Calculated properties

Ti₂InB (P6₃/mmc) was studied in PBEsol, where its volume per atom equals 15.8 Å3/atom.
Within r²SCAN, Li₃TlHg₂Te₄ (I4̄m2) is found to have a heat of formation of -0.65 eV atom⁻¹.
KBr₃ (Pnnm) was studied in r2SCAN+rVV10, where its magnetic moment per atom equals 0.00 μ_B/atom.
Within LDA, ScCd (Pm3̄m) (in the AgCd lattice) is found to have a B0 of 160 GPa.
Li2B4O7 (C2) was studied in r²SCAN, where its calculated bandgap energy equals 8.17 eV. Experiment gives Li2B4O7 (I41cd) an optical gap of 7.3 eV (absorption edge).
NiSi4P5 (I-4) was studied in a learned potential, which relaxed it where DFT didn't, where its average atomic volume at the MLIP-relaxed geometry equals 17.26 Å3/atom, its formation energy after relaxation with a machine-learned potential only equals -0.166 eV atom⁻¹ and its energy above the convex hull after relaxation with a machine-learned potential alone equals 91 meV atom⁻¹.
Within PBEsol, MgS (P63mc) is found to have a lowest zone-center optical phonon frequency (negative if imaginary) of 59.65 cm-1, a mean phonon thermal conductivity κph at a temperature of 300 K of 23.21 W/m·K, a 300 K lattice thermal conductivity (LTC) transverse to the c axis of 24.24 W/m·K, a κL,c(300 K) of 21.15 W/m·K and a Tr(κL)/3 at 300 K with zero isotopic mass variance of 24.13 W/m·K.
PuFeC2 (Amm2) was studied in r²SCAN, where its calculated bandgap energy equals 0.00 eV.
Within rVV10, face-centered cubic Re is found to have a B0 of 350 GPa. When Re (hcp, P63/mmc) is measured, the bulk modulus is 372 GPa (earlier compression experiment).
Ba₂ZnN₂ (I4/mmm) was studied in HSE06@PBE, where its calculated lowest direct band-gap energy E_dir equals 1.262 eV.
CoPt3Si8 (Pmmm) was studied in PBEsol, where its mass density equals 8.024 g cm⁻³, its mean NN distance equals 2.378 angstrom, its length of lattice vector a equals 3.937 angstrom, its lattice parameter b equals 5.740 angstrom, its lattice parameter c equals 7.957 angstrom and its mean Pt-site bond distance (CN = 8) equals 2.486 angstrom.
SrMg₂N₂ (P3̄m1) was studied in r²SCAN, where its lowest zone-center optical phonon frequency (negative if imaginary) equals 140.3 cm-1.